Calculations on Zr5Ir5Bi3Sb2 (Imm2) with r2SCAN+D4 yield an energy of formation of -0.91 eV/atom.
Calculations on YTi3N4 (Pm-3m) with PBE yield an energy of formation of -1.51 eV/atom.
Calculations on Li2SeO4·H2O (P21) with r2SCAN+rVV10 yield a density of 2.69 g/cm³, an energy above competing phases of 1 meV/atom and a cohesive energy of 3.92 eV/atom. In the lab, it shows a density of 2.56 g/cm³ (298 K).
Calculations on wurtzite cobalt monoxide (P63mc) with r2SCAN+U+rVV10 yield a spin polarisation of a current along its best direction of 0.0 %, a largest altermagnetic splitting of 0.00 eV, a mean altermagnetic splitting of 0.000 eV and a lead of the best altermagnetic order over the best other of -36.0 meV per magnetic atom.
With PBE, we obtain for UOs3B2 (P6/mmm) a density of 17.32 g/cm³, an energy above competing phases of -10 meV/atom, a cohesive energy of 7.66 eV/atom and a states at Fermi level of 0.67 per eV per atom.
With PBE, we obtain for NbFeCo2 (P4/mmm) a largest atomic moment of 1.61 μB, a magnetisation of 0.41 T, a size of the spin polarisation at Fermi level of 14 % and a lead of parallel spins over the best other order of 27 meV per magnetic atom.
Calculations on Mg2ZrTiO6 (R3) with r²SCAN yield a volume of 10.9 Å³/atom.
Calculations on Ga3Ni2 (P-3m1) with r²SCAN yield a volume of 13.6 Å³/atom. Experimentally, it has a volume of 13.89 Å³/atom (diffraction).